Laboratory data

formula & method & unit cell volume [Å³] \\
\hline
C4H2O3N2F2 (P212121, 52 atoms per cell, 294 K, diffraction) & experiment & 573.8 \\
BeAl2O4 (Pnma, 28 atoms per cell, diffraction) & experiment & 227.8 \\
Cs3Cr2Cl9 (P63/mmc, 28 atoms per cell, diffraction) & experiment & 809.4 \\
FeO (wustite, NaCl type, Fm-3m, 8 atoms per cell, Fe-deficient, Fe0.83-0.95O) & experiment & 79.51 \\
V2AgP2O10 (P21/c, Z = 4, diffraction) & experiment & 723.6 \\
Nd2P3H5O10 (P21/c, 80 atoms per cell, diffraction) & experiment & 944.1 \\
MoC (WC type, P-6m2, 2 atoms per cell, 298 K) & experiment & 20.43 \\
Mn3SnC (Pm-3m, 5 atoms per cell, 295 K, X-ray powder diffraction) & experiment & 63.09 \\
C10H8Br2N2Pb (C2/c, 92 atoms per cell, 293 K, diffraction) & experiment & 1279 \\
AlIr (Pm-3m, Z = 1, powder) & experiment & 26.54 \\
AgMgAs (C1_b, F-43m, Z = 4) & experiment & 239.5 \\
LaOs4Sb12 (filled skutterudite, Im-3, 34 atoms per cell) & experiment & 805.1 \\
RbCuC2 (P4/mmm, Z = 1, diffraction) & experiment & 97.88 \\
Mn (α, I-43m, 58 atoms per cell, quenched from 500 C, X-ray diffraction) & experiment & 707.6 \\
NaCa2Al2P2H5O11F4 (P21/m, Z = 2, diffraction) & experiment & 530.3 \\
AgSbF6 (Ia-3, 64 atoms per cell, powder X-ray diffraction) & experiment & 957.7 \\
Li2MnO3 (C2/m, Z = 4, diffraction) & experiment & 199.8 \\
CaB6 (Pm-3m, Z = 1) & experiment & 71.58 \\
Y2O3 (Ia-3, Z = 16, diffraction) & experiment & 1190 \\
CuSn (NiAs type, P63/mmc, 4 atoms per cell) & experiment & 77.33 \\
Co3Sn2S2 (rhombohedral, R-3m, hexagonal axes, Z = 3, 298 K) & experiment & 329 \\
CaSO4 (γ (soluble anhydrite), P6222, 18 atoms per cell, neutron powder diffraction) & experiment & 265.1 \\
C4H4O3N2 (P-1, 26 atoms per cell, 150 K, diffraction) & experiment & 236 \\
Mn (α, complex cubic, I-43m, 58 atoms per cell, 298 K) & experiment & 707.8 \\